[PBEsol] sphalerite ZnSe, -1% isotropic strain within the (001) plane: volume per atom = 22 A^3/atom [expt.: unstrained ZnSe (F-43m): volume = 22.55 Å³/atom (diffraction)]
[r2SCAN+D4] CdSeO3·H2O (Ama2): volume per atom = 12 A^3/atom [expt.: CdH2SeO4 (Pnma): volume = 12.27 Å³/atom (293 K, diffraction)]